| compound | symmetry | case | method | remark | result | observed |
|---|---|---|---|---|---|---|
| Ag$_2$Zn$_5$Ga$_4$ | C2/m | - | r2SCAN | - | ω$_p$ 6.19 eV; root-mean-square Fermi velocity 9.17 ×10⁵ m/s; ρ$_0$ × λ 12.6 ×10⁻¹⁶ Ω m²; plasma frequency along the direction where it is lowest 5.07 eV; Drude plasma energy (maximum over directions) 7.34 eV; resistivity–mean free path product along the best axis 9.23 ×10⁻¹⁶ Ω m² | - |
| Sr$_2$CuGa | P2$_1$/m | - | r2SCAN | - | (ρλ)_max (worst transport axis) 96.1 ×10⁻¹⁶ Ω m² | - |
| LiAgInF$_6$ | P4$_2$nm | - | HSE06 | - | maximum absolute site-projected moment within Ag spheres 0.65 μB | - |
| Ce(OH)$_2$Cl | P2$_1$/m | - | r2SCAN+U | - | K/G 2.02; v$_l$ 4.55 km s⁻¹; v$_t$ 2.48 km s⁻¹; Debye sound velocity v$_D$ 2.77 km s⁻¹; Θ$_D$ 350 K; minimum lattice contribution to the thermal conductivity 0.95 W/m·K | - |
| Rb5AgO2Te | P4/mmm | on the lattice of Cs5AgO2Te | GW (G0W0 from HSE06) | - | theoretical smallest direct gap 2.655 eV | - |
| BeO$_2$ | Pa$\bar{3}$ | biaxial ε$_∥$ = -1%, (001) plane | B1WC | - | theoretical energy band gap 6.10 eV | - |
| Cs$_2$Mn$_3$Te$_4$ | Ibam | - | r2SCAN+rVV10 | - | convex hull distance ΔE$_{hull}$ 0.0 meV atom⁻¹; cohesive energy 3.39 eV atom⁻¹; density ρ 5.00 g/cm3; ΔH$_f$ (incl. SOC) -0.946 eV atom⁻¹ | - |
| Ag$_2$BeSnSe$_4$ | I$\bar{4}$ | tin vacancy defect, at the chemical potential limit most favorable to the defect | r2SCAN+rVV10 with HSE06 band edges | - | defect formation energy at the valence band maximum (q = +2) 1.60 eV; defect formation energy at the valence band maximum (q = +1) 1.82 eV; defect formation energy at the valence band maximum (q = 0) 2.28 eV; defect formation energy at the valence band maximum (q = -1) 3.36 eV; defect formation energy at the valence band maximum (q = -3) 5.93 eV | - |
| Tc$_2$MnB | Cmcm | (010) surface | r2SCAN | - | γ$_{surf}$ 2.56 J m-2 | - |
| MgSc2O4 | P4122 | - | HSEsol | - | theoretical energy band gap 6.19 eV | - |
| HgNp$_2$I$_6$ | P$\bar{3}$1m | neptunium-237 Mössbauer spectra | r2SCAN+rVV10 | - | Np isomer shift relative to NpAl$_2$ 27 mm/s | - |
| MgGa$_2$SnAs$_4$ | I$\bar{4}$2m | antimony on the tin site, at the chemical potential limit most favorable to the defect | r2SCAN+rVV10 with HSE06 band edges | - | midgap formation energy 0.65 eV | - |
| SrVO2(SeO3)F | Pbca | S on F's site | r2SCAN with HSE06 band edges | further charges may be stable | ZPL for capture of a valence-band hole (initial charge state -1) 2.28 eV; lattice reorganization energy λ (h⁺ capture, initial q = -1) 0.95 eV; average phonon energy for hole capture in charge state -1 51 meV; classical activation barrier to radiationless hole capture at a centre of charge -1 0.46 eV; emission peak energy for radiative hole capture in charge state -1 1.33 eV; PL band width W(300 K) for hole capture by the -1 state 0.60 eV | - |
| Cs2LiScCl6 | R-3m | interstitial Li | r2SCAN+rVV10 with HSE06 band edges | further charges may be stable | no. of unpaired e⁻ (charge +1) 0.00; no. of unpaired e⁻ (charge 0) 1 | - |
| K$_2$HOCl | P2$_1$/m | - | r2SCAN | - | mean atomic volume 21.0 Å3/atom | - |
| Co$_2$PtNi | P4/mmm | - | MACE-MPA-0 (machine-learned potential) | - | ΔH$_f$ -0.06 eV atom⁻¹ | - |
| CuFeCr$_4$Se$_4$S$_4$ | F$\bar{4}$3m | - | r2SCAN | - | main component V$_{zz}$ of the EFG tensor at Cu 0.00 ×10²¹ V/m²; main component V$_{zz}$ of the EFG tensor at Fe 0.00 ×10²¹ V/m²; main component V$_{zz}$ of the EFG tensor at Cr -0.63 ×10²¹ V/m²; η$_Q$(Cr) 0.00; magnitude of the Cr quadrupole coupling constant 2.30 MHz; frequency of the uppermost Cr NQR line 1.15 MHz | - |
| Sc$_2$Pd$_2$Ga | Immm | - | r2SCAN | - | λ at the reflectance dip 450 nm; reflectance at the dip minimum 39 % | - |
| Rb$_5$UO$_6$ | C2/m | - | r2SCAN shifted to the HSE06 gap | - | n(0) 2.09; ε$_∞$ 4.38; index of refraction n for 589 nm light 2.00; birefringence Δn at long wavelengths 0.103; birefringence value (Δn) at λ = 589 nm 0.475; threshold energy for direct absorption of 1 per micrometer 0.96 eV | - |
| Sr$_4$CoRuO$_8$ | Cmmm | - | r2SCAN+U | - | electron effective mass m$_e$* along the a direction 6.1 mₑ; m$_e$* along c 6.4 mₑ | - |
| 8H hexagonal BaMnO$_3$ | - | - | r2SCAN+U | - | vibrational free energy F$_{vib}$ at T = 50 K 63 meV atom⁻¹; vibrational free energy F$_{vib}$ at T = 100 K 61 meV atom⁻¹; vibrational free energy F$_{vib}$ at T = 200 K 50 meV atom⁻¹; vibrational free energy F$_{vib}$ at T = 298 K 32 meV atom⁻¹; vibrational free energy F$_{vib}$ at T = 600 K -59 meV atom⁻¹; vibrational free energy F$_{vib}$ at T = 1000 K -237 meV atom⁻¹ | - |
| TiFeRhPt | I$\bar{4}$m2 | - | r2SCAN | - | shear modulus 84.9 GPa; modulus of elasticity 225 GPa; Poisson's ratio 0.32; density ρ 11.8 g/cm3; bulk modulus B 212 GPa; Ranganathan–Ostoja-Starzewski anisotropy index 0.51 | - |
| Ta$_5$W$_4$Cu | P4/mmm | - | r2SCAN | - | main component V$_{zz}$ of the EFG tensor at Cu -1.27 ×10²¹ V/m²; η$_Q$(Cu) 0.00; magnitude of the Cu quadrupole coupling constant 6.75 MHz; frequency of the uppermost Cu NQR line 3.37 MHz | - |
| Rb$_2$CeTe$_3$ | C2/m | - | r2SCAN+rVV10 | - | mean atomic volume 40.6 Å3/atom | - |
| ZnAl$_2$O$_4$ spinel | Fd$\bar{3}$m | - | r2SCAN+rVV10 | - | mean atomic volume 9.4 Å3/atom | volume = 9.44 Å³/atom (diffraction) |
| Ba5Si2Te | I4/mcm | - | r2SCAN | - | number of interstitial electrons per formula unit 0.08 | - |
| SrLa$_2$Co$_3$O$_9$ | P$\bar{1}$ | oxygen interstitial | r2SCAN | - | interstitial oxygen binding energy -1.48 eV; volume change on inserting one O atom 10.5 Å³; change in the cell's net magnetic moment due to a single oxygen interstitial -4 μB; magnitude of the volume change on inserting one O atom 10.51 Å³ | - |
| NaNbS$_6$ | Cc | - | r2SCAN | - | maximum squared thickness-shear coupling factor 7.2 %; largest effective e$_{31}$ of a substrate-clamped film 0.39 C/m²; maximum energy harvesting figure of merit 1.9 GPa | - |
| BaPt$_6$B$_2$ | P6/mmm | - | r2SCAN | - | main component V$_{zz}$ of the EFG tensor at Ba 14.0 ×10²¹ V/m²; η$_Q$(Ba) 0.00; magnitude of the Ba quadrupole coupling constant 79.8 MHz; frequency of the uppermost Ba NQR line 39.9 MHz; η$_Q$(B) 0.00 | - |
| In$_{0.875}$Al$_{0.125}$As$_{0.25}$P$_{0.75}$–InP heterointerface, (001) orientation, at the in-plane lattice constant of InP | - | - | HSE06+SOC | - | CBO (second layer − the first layer) -0.049 eV; VBO (first layer − the second layer) 0.079 eV; theoretical E$_g$(first layer) 1.354 eV; theoretical E$_g$(second layer) 1.384 eV | - |
| Nb$_{10}$Ga$_6$C | P$\bar{3}$1m | - | r2SCAN | - | main component V$_{zz}$ of the EFG tensor at Ga -6.55 ×10²¹ V/m²; η$_Q$(Ga) 0.85; magnitude of the Ga quadrupole coupling constant 27.1 MHz; frequency of the uppermost Ga NQR line 15.1 MHz; main component V$_{zz}$ of the EFG tensor at C -0.26 ×10²¹ V/m²; η$_Q$(C) 0.00 | - |
| Ca2TaPt3Ge4 | P-4m2 | neutral Pt vacancy (5-fold site), 30-atom cell | HSE06 | - | near-Fermi-level density of states (DOS, window half-width ≈ 0.4 eV) 0.319 states/eV per atom | - |